When Ag2In2Te3Se (C2) is calculated with r²SCAN+rVV10, the mean Bader basin volume V_Bader of Ag is 25.1 Å^3, the mean Bader basin volume V_Bader of In is 23.8 Å^3, the mean Bader basin volume V_Bader of Te is 41.3 Å^3 and the mean Bader basin volume V_Bader of Se is 33.5 Å^3.
We ran r2SCAN on WMo2Al8 (C2/m) and found that its N(E_F) with SOC is 0.05 per eV per atom.
We ran HSE06 on Sr3CaSb4N4 (Cm) and found that its formation enthalpy is -0.5 eV per atom.
We ran HSE06 + spin-orbit coupling on In0.9375Ga0.0625As/In0.8125Al0.1875As, (001) orientation, at the in-plane lattice constant of In0.75Al0.25As and found that its conduction-band edge of In0.8125Al0.1875As above that of In0.9375Ga0.0625As is 0.252 eV, its valence-band edge of In0.9375Ga0.0625As above that of In0.8125Al0.1875As is 0.139 eV, its computed band gap E_g of In0.9375Ga0.0625As is 0.333 eV and its computed band gap E_g of In0.8125Al0.1875As is 0.723 eV.
We ran HSE06 + spin-orbit coupling on n-type conduction in Sr2MgAsP (Cmc21) and found that its maximum power factor per unit relaxation time (PF/τ) for Seebeck magnitudes ≥ 100 μV/K at 300 K is 3.9 ×10¹⁰ W/(m K² s), its maximum power factor per unit relaxation time (PF/τ) for Seebeck magnitudes ≥ 100 μV/K at 600 K is 14 ×10¹⁰ W/(m K² s) and its maximum power factor per unit relaxation time (PF/τ) for Seebeck magnitudes ≥ 100 μV/K at 900 K is 31 ×10¹⁰ W/(m K² s).
When AuBrF6 (P21) is calculated with r²SCAN+rVV10, the max. phonon frequency is 659 cm^-1, the maximum ω_LO(Γ) is 659 cm^-1, the mean phonon frequency is 270 cm^-1, the Debye temperature from the mean phonon frequency is 517 K, the largest phonon band gap is 117 cm^-1 and the zero-point energy is 50.1 meV per atom.
We ran PBEsol on P substituting for Te (site 1 of 6) in MgCd4HgTe6 (Cm) (1 in 18) and found that its ΔE_sub is 1.4 eV.
When the (210) surface of defect spinel Zn2Ti3O8 (top layer O (out of TiO), then O, Zn, TiO3, Ti (out of TiO) and 3 O) is calculated with r2SCAN, the energy of filled surface states above the top of the valence band is 1.10 eV and the direction-averaged surface stress (tensile positive) is -0.2 N/m.
We ran r2SCAN on W2VSi2Ge (Cmmm) and found that its formation enthalpy is 0.2 eV per atom.
When a pair made of a Na interstitial and an Al substitutional on Si in α-quartz SiO2 (P3221) is calculated with HSE06 (remark: the host may rearrange around Al_Si–Na_i(-2); some electrons of Al_Si–Na_i(-2) may be the host's own; the host may rearrange around Na_i(-1)), the E_b (Fermi energy at the conduction band edge, energy released on pairing) is -0.27 eV.
When Na3MnF6 (P21/c) is calculated with r²SCAN+U, the net magnetization is 0.4 μB/atom.
When Ga2Al3O8 (C2/m) (+1% biaxial strain in the (010) plane) is calculated with r2SCAN, the minimum optical phonon frequency ω_min at the Γ point (imaginary modes negative) is 162.8 cm^-1.
We ran HSE06 + spin-orbit coupling on electrons in Pb2O(CO3) (P212121) and found that its maximum power factor per unit relaxation time (PF/τ) at 300 K is 14 ×10¹⁰ W/(m K² s), its maximum power factor per unit relaxation time (PF/τ) at 600 K is 27 ×10¹⁰ W/(m K² s) and its maximum power factor per unit relaxation time (PF/τ) at 900 K is 34 ×10¹⁰ W/(m K² s).
When BaAg2SiSeS3 (P1) is calculated with HSE06 + spin-orbit coupling, the Seebeck coefficient S of the undoped material in its most conductive direction at 900 K is -289 uV/K, the S (undoped, second-best conducting axis, 900 K) is -182 uV/K and the undoped Seebeck coefficient along the third-best conducting direction at 900 K is -208 uV/K.
When KMnBr4 (P-1) is calculated with r²SCAN+U+rVV10, the formation enthalpy is -1.2 eV per atom.
We ran r²SCAN+U on Na3LiMo2O6 (P-1) and found that its volume is 11 Å³/atom.
We ran HSE06 + spin-orbit coupling on MgHfPd2Bi2 (I-42d) and found that its intrinsic a-axis conductivity per unit relaxation time (σ_a/τ) at T = 300 K is 2.3 ×10¹⁸ per Ω m s, its intrinsic a-axis conductivity per unit relaxation time (σ_a/τ) at T = 600 K is 4.4 ×10¹⁸ per Ω m s, its intrinsic a-axis conductivity per unit relaxation time (σ_a/τ) at T = 900 K is 7.4 ×10¹⁸ per Ω m s, its ratio of c-axis electrical conductivity to relaxation time at 300 K without doping is 0.93 ×10¹⁸ per Ω m s, its ratio of c-axis electrical conductivity to relaxation time at 600 K without doping is 3.0 ×10¹⁸ per Ω m s and its ratio of c-axis electrical conductivity to relaxation time at 900 K without doping is 5.9 ×10¹⁸ per Ω m s.
When NaScCrCl6 (C2/c) is calculated with r²SCAN+U+rVV10, the volume magnetization μ_0M is 0.22 T.
When wolframite-type MgWO4 (P2/c) is calculated with r²SCAN+rVV10, the volume is 11 Å³/atom. In experiments on it, the volume is 11.00 Å³/atom (diffraction).
When YFe3 (R-3m) is calculated with r²SCAN+D3, the net magnetization is 1.6 μB/atom. In experiments on it, the saturation moment per atom is 1.25 μB.
We ran r2SCAN on CaZn2WN4 (Pmn21) and found that its powder d_eff is 10.1 pm/V, its d_max for E(2ω) ∥ E(ω) is 13.5 pm/V and its Miller's delta is 0.086 pm/V.
We ran r2SCAN on Y2VIr4Ge3 (P-4m2) and found that its Y 4d electron count per atom (filled states) is 2.0, its E_F-referenced center of mass of the occupied Y 4d partial DOS is -2.73 eV, its V 3d electron count per atom (filled states) is 3.8, its E_F-referenced center of mass of the occupied V 3d partial DOS is -2.21 eV, its Ir 5d electron count per atom (filled states) is 8.1 and its E_F-referenced center of mass of the occupied Ir 5d partial DOS is -3.20 eV.
We ran HSE06 on the (110) surface of SrCa2Al (P4mm) (film thickness 8.2 Å) and found that its work function Φ is 2.9 eV.
When AgCrP2O7 (P21/c) is calculated with r²SCAN+U, the mean atoms-in-molecules (AIM) charge on Ag is 0.75 e, the mean atoms-in-molecules (AIM) charge on Cr is 2.02 e, the mean atoms-in-molecules (AIM) charge on P is 3.89 e and the mean atoms-in-molecules (AIM) charge on O is -1.51 e.